Calculated properties

At the r2SCAN+U level, K3CrF6 [#225] shows a computed direct band gap of 4.30 eV. According to PET-OMAD-S (machine-learned potential), ScAu4 [#87] has an average volume per atom of 17 Å^3/atom. At the PBE0 level, zinc-blende ZnO (-4.5% uniaxial strain along [111], other dimensions held) shows a computed band-gap energy of 3.1 eV. As measured, unstrained ZnO (zinc blende, F-43m) has a band gap of 3.27 eV. At the HSE06 level, pyrochlore Tl2Mn2O7 shows a maximum local magnetic moment of 2.68 Bohr magnetons, a magnetization of 0.58 T and an E(lowest non-FM order) − E(FM) of 17 meV per magnetic atom. Measurements on it find an ordered moment of 2.907 μB (for Mn, neutron powder diffraction) and a saturation magnetisation of 0.4 T. At the r²SCAN level, Pm2O3 [#167] shows a ρ of 6.93 g/cc. In the lab, Pm2O3 (phase not stated) shows a density of 7.6 g/cm³. At the r2SCAN+D3(BJ) level, a sheet of As2Se3 [C2/m] (2 layers) shows a cleaving energy of 0.4 J/m². According to r2SCAN+U+rVV10, CdMnWI7 [#12] has a ρ of 5.76 g/cc and an energy above the lowest-energy combination of other phases of 14 meV per atom. According to PBE, ordered CdTe0.5Se0.5 [#115] has an average volume per atom of 33 Å^3/atom.